Simulation summary

Pm-3m NdB6(111) on Fm-3m Cu(111) by r2SCAN+rVV10 => work of separation 2.24 J/m^2, minimum atom–atom distance between film and substrate 2.05 Å, work function difference (NdB₆ minus Cu) -0.806 eV
Eu₂Ge₂OSc₂ [I4/mmm] by HSE06 hybrid DFT => calculated bandgap energy 0.00 eV
amorphous Ge21P6Se65S8 by r2SCAN+rVV10 (remark: a learned potential made the glass; this method failed its lab check; its conductivities tend to be low) => thermal conductivity at 600 K from Allen-Feldman theory 0.136 W m-1 K-1
ISeV [I4̄m2] by r2SCAN+rVV10 => magnetic moment per atom 0.00 μ_B/atom
BiMnO₆Rh [P4₂nm] by HSE06 hybrid DFT => calculated bandgap energy 0.50 eV
AgBr₄LiSn [Imma] by r2SCAN+rVV10 => energy separation between the two highest valence bands 0.00 eV
crystalline V₃WN₄/a-ZrO₂, interfacial oxygen 7 nm⁻² by r2SCAN with HSE06 band edges (remark: a learned potential made the glass; doubtful) => p-type SBH 2.696 eV
CaIn₂La [I4/mmm] by r2SCAN meta-GGA (remark: metallic, and in good metals electrons carry most of the heat) => K/μ 1.79, longitudinal wave velocity 3.77 km s⁻¹, speed of sound (transverse waves) 2.13 km s⁻¹, average sound velocity 2.37 km s⁻¹, TD 228 K, κL,min 0.47 W m-1 K-1
Ba2Pd6AuSi [C2/m] by r2SCAN meta-GGA => DOS at the Fermi level (SOC included) 0.33 per eV per atom
HfFeCoSn [F-43m] by r2SCAN + spin-orbit coupling => Fe orbital moment for magnetization along the c axis 0.042 μ_B, Co orbital moment for magnetization along the c axis 0.067 μ_B, orbital moment of Co for a-axis magnetisation 0.063 μ_B
Heusler CuRh₂Sn by r2SCAN meta-GGA => atomic volume 14.6 Å3/atom [lab value: volume 14.51 Å³/atom (diffraction)]
Hf2Cd [I4/mmm], (001) surface, ending in Cd over Hf and, on the other side, ending in Hf over Hf by r2SCAN meta-GGA => mean specific surface energy 1.48 J/m^2, tensile surface stress averaged over both faces and all in-plane directions -0.2 N/m
Fe₂GaSc₈ [C2/m] by r2SCAN meta-GGA => atomic volume 21.2 Å3/atom
CInZr₂ MAX phase, electron carriers by HSE06 + spin-orbit coupling => Seebeck coefficient α for a doping density of 1e+18/cm³ at 900 K 7 μV/K, Seebeck coefficient α for a doping density of 1e+19/cm³ at 900 K 7 μV/K, Seebeck coefficient α for a doping density of 1e+20/cm³ at 900 K 7 μV/K
As₂Ba₂Cd₂O [P6₃/mmc] by r2SCAN+rVV10 => energy separation between the two highest valence bands 0.00 eV
HfIrSi₅ [P4/mmm], in the HfIrGa₅ lattice by WC => density of states within about 0.2 eV of the Fermi energy 0.661 states/eV per atom
CoFeSe₂ [P4̄m2] by r2SCAN+rVV10 => magnetic moment per atom 0.00 μ_B/atom
CdCr₂Se₄ spinel, at T = 300 K by r2SCAN meta-GGA => median mean free path of heat carriers 150 nm, thermal-conductivity-weighted median phonon group velocity 2.2 km s⁻¹, median relaxation time of heat-carrying phonons 47 ps
2H-CuO₂Sc, under +3% shear between [112̄0] and [11̄00] by CAM-B3LYP => calculated minimum direct energy gap 6.995 eV [lab value: unstrained CuO2Sc (3-layer polytype, R-3m): optical gap 3.88 eV (powder, UV-vis absorption spectra)]
HfCr2CP [Cmcm] by r2SCAN + spin-orbit coupling => MAE density 0.099 MJ/m³, magnetic anisotropy energy (MAE) 0.019 meV per magnetic atom, net spin magnetization 0.13 T
Mo2Be3B2 [C2/m] by r2SCAN meta-GGA => ε′(633 nm) 3.7, imaginary relative permittivity (2nk) at 633 nm 21
full-Heusler HfInPd₂ by r2SCAN meta-GGA => E_f -0.73 eV per atom
wurtz-stannite CdCu₂S₄Si by r2SCAN meta-GGA => root mean square displacement (RMSD) of cadmium atoms along a single axis at 0 K 4.5 pm, root mean square displacement (RMSD) of cadmium atoms along a single axis at 300 K 11.9 pm
Al₂CaN₆Si₂Sr [P1], electron carriers by HSE06 + spin-orbit coupling => Seebeck coefficient α for a doping density of 1e+18/cm³ at 900 K -736 μV/K, Seebeck coefficient α for a doping density of 1e+19/cm³ at 900 K -537 μV/K, Seebeck coefficient α for a doping density of 1e+20/cm³ at 900 K -341 μV/K, Seebeck coefficient α for a doping density of 1e+21/cm³ at 900 K -160 μV/K
B₂Ba₂CuO₆ [C2/m] by r2SCAN meta-GGA => magnetic moment per atom 0.00 μ_B/atom
Ba3AgNbS6 [R-3c] by r2SCAN+rVV10 => silver electric field gradient (Vzz) -2.16 ×10²¹ V/m², EFG asymmetry (Ag) 0.00, barium electric field gradient (Vzz) -6.35 ×10²¹ V/m², EFG asymmetry (Ba) 0.68, absolute value of eQV_zz/h at the barium nucleus 36.2 MHz, position of the highest-frequency peak in the barium NQR spectrum 19.4 MHz
Cd₃Mg₂S₄Te [I4̄m2], Ho replacing Cd, Wyck. 2a, frac. coords. 0 0 0 by HSE06 hybrid DFT (remark: 4f levels left out) => (+/0) level relative to the valence band maximum 1.73 eV, (+/0) level's depth below the conduction band minimum 0.04 eV
double-layer ThNBr by r2SCAN+rVV10 => work of separation 0.396 J/m^2, in-plane interlayer spring constant per unit area (k∥) 50.8 GPa/nm, vdW gap between facing atomic planes 2.14 Å
Hf₂InRh₂(101) surface [P4/mbm], 10.3 Å thick film by HSEsol (remark: doubtful: it includes the strain energy of another functional's geometry) => surface energy γ 2.03 J/m^2
CaMn2HfO6 [R3] by r2SCAN+U => atomic volume 11.6 Å3/atom
Cu₂ZnZr₃ [Fd3̄m] by RPBE => H adsorption energy (RPBE) -0.842 eV
Sr6Sn2NSe [Fm-3m] by r2SCAN+rVV10 => average volume of strontium atoms by Bader partitioning 22.1 Å3, average volume of tin atoms by Bader partitioning 69.3 Å3, average volume of nitrogen atoms by Bader partitioning 20.3 Å3, average volume of selenium atoms by Bader partitioning 36.1 Å3